First-principles data

compound, space group, system, lab value, theory, electron-phonon coupling parameter, electron mean free path at room temperature [nm]
Li3Te, "Pm-3m, cubic", same cell size and shape as Ag3Te, -, DFT (PBEsol), 0.200, 14.26
Mo (molybdenum), "Im-3m, cubic", biaxially strained by +0.8% in the (110) plane, "unstrained Mo (Im-3m): electron–phonon coupling constant 0.41 (by McMillan's formula, inverted McMillan formula from Tc and the Debye temperature)", DFT (PBEsol), 0.433, 12.46